DFT results

PET-MAD-S 1.6 (machine-learned potential) predicts that MgY4In3 (space group No. 139) (remark: without LO-TO splitting) has a highest Γ-point phonon frequency of 216 cm⁻¹.
GAM gives α-yttrium fluorosulfide (remark: without LO-TO splitting) a highest Γ-point phonon frequency of 350 cm⁻¹.
r²SCAN+rVV10 predicts that KSn2I5 (space group No. 140) (remark: has imaginary modes; without LO-TO splitting) has a highest Γ-point phonon frequency of 141 cm⁻¹.
HSE06 predicts that Na2Li2SrP2 (space group No. 166) (remark: without LO-TO splitting) has a highest Γ-point phonon frequency of 383 cm⁻¹.
r²SCANh gives TiPoO4 (space group No. 36) (remark: without LO-TO splitting) a highest Γ-point phonon frequency of 853 cm⁻¹.
r²SCAN+rVV10 predicts that CaBi4S7 (space group Cm) (remark: without LO-TO splitting) has a highest Γ-point phonon frequency of 301 cm⁻¹.
r2SCAN predicts that CaSnSiO5 (space group No. 15) (remark: without LO-TO splitting) has a highest Γ-point phonon frequency of 958 cm⁻¹.
SevenNet-l3i5 (machine-learned potential) gives Pd2NiIn4 (space group No. 166) (remark: without LO-TO splitting) a highest Γ-point phonon frequency of 201 cm⁻¹.
r2SCAN predicts that KYBeF6 (space group P21/m) (remark: without LO-TO splitting) has a highest Γ-point phonon frequency of 858 cm⁻¹.
r²SCAN+rVV10 gives tritin tetroxide (space group No. 14) (+2% uniaxial deformation along [001]) (remark: without LO-TO splitting) a highest Γ-point phonon frequency of 713 cm⁻¹. In experiments on Sn3O4 (monoclinic, P21/c), the highest zone-centre phonon is 700 cm⁻¹ (film, 295 K, Raman).
HSE06 gives TaAlCu4 (space group F-43m) (remark: without LO-TO splitting) a highest Γ-point phonon frequency of 358 cm⁻¹.
HSE06 gives MgWRh2 (space group No. 123) (+4.5% biaxial strain parallel to (100), zero out-of-plane strain) (remark: without LO-TO splitting) a highest Γ-point phonon frequency of 214 cm⁻¹.
PET-OMat-S (machine-learned potential) gives Sr5MgS6 (space group No. 12) (+2.4% uniaxial deformation along [010]) (remark: without LO-TO splitting) a highest Γ-point phonon frequency of 253 cm⁻¹.
PBEsol gives cubic Pt3Al (biaxial ε_∥ = -1.6%, (110) plane) (remark: without LO-TO splitting) a highest Γ-point phonon frequency of 242 cm⁻¹.
PBEsol gives TiNb3B4 (space group No. 25) (remark: without LO-TO splitting) a highest Γ-point phonon frequency of 673 cm⁻¹.
HSE06 predicts that Mn (space group R-3m) (at 5 GPa) (remark: without LO-TO splitting) has a highest Γ-point phonon frequency of 285 cm⁻¹.
r²SCAN+rVV10 gives Ag2CdSnTe2Se2 (space group No. 42) (remark: without LO-TO splitting) a highest Γ-point phonon frequency of 210 cm⁻¹.
SevenNet-0 (machine-learned potential) predicts that InAl4BAs6 (space group No. 156) (remark: without LO-TO splitting) has a highest Γ-point phonon frequency of 464 cm⁻¹.
PET-OMAD-S (machine-learned potential) gives Hg2GeSnBi4 (space group No. 82) (remark: without LO-TO splitting) a highest Γ-point phonon frequency of 171 cm⁻¹.
LDA gives PNSe (space group No. 145) (remark: without LO-TO splitting) a highest Γ-point phonon frequency of 1169 cm⁻¹.
HSE06+D3(BJ) predicts that NSe2O (space group No. 2) (remark: without LO-TO splitting) has a highest Γ-point phonon frequency of 903 cm⁻¹.
PBEsol gives VP (space group I41md) (remark: without LO-TO splitting) a highest Γ-point phonon frequency of 410 cm⁻¹.
r2SCAN predicts that NbW3 (space group No. 71) (remark: without LO-TO splitting) has a highest Γ-point phonon frequency of 264 cm⁻¹.
r²SCAN+U gives La2NiGeO6 (space group No. 14) (remark: without LO-TO splitting) a highest Γ-point phonon frequency of 705 cm⁻¹.
r²SCAN+rVV10 predicts that SnP2Se6 (space group R3) (remark: without LO-TO splitting) has a highest Γ-point phonon frequency of 465 cm⁻¹.
PET-MAD-S 1.6 (machine-learned potential) gives L12 Ni3Sn (remark: without LO-TO splitting) a highest Γ-point phonon frequency of 253 cm⁻¹.
MACE-MPA-0 (machine-learned potential) gives TiCu5 (space group F-43m) (remark: without LO-TO splitting) a highest Γ-point phonon frequency of 354 cm⁻¹.
AM05 predicts that ordered Mg0.5Cd0.5O (space group No. 160) (at 4 GPa) (remark: without LO-TO splitting) has a highest Γ-point phonon frequency of 582 cm⁻¹.
SevenNet-0 (machine-learned potential) gives Pb2LaBiO6 (space group No. 12) (remark: without LO-TO splitting) a highest Γ-point phonon frequency of 590 cm⁻¹.
r2SCAN gives PdSi4P4 (space group No. 1) (remark: without LO-TO splitting) a highest Γ-point phonon frequency of 501 cm⁻¹.
PBEsol gives HfTi2C3 (space group No. 139) (remark: without LO-TO splitting) a highest Γ-point phonon frequency of 676 cm⁻¹.
PBEsol gives Cd4GeS5 (space group No. 139) (lattice parameters set to Cd4SnS5 values) (remark: without LO-TO splitting) a highest Γ-point phonon frequency of 238 cm⁻¹.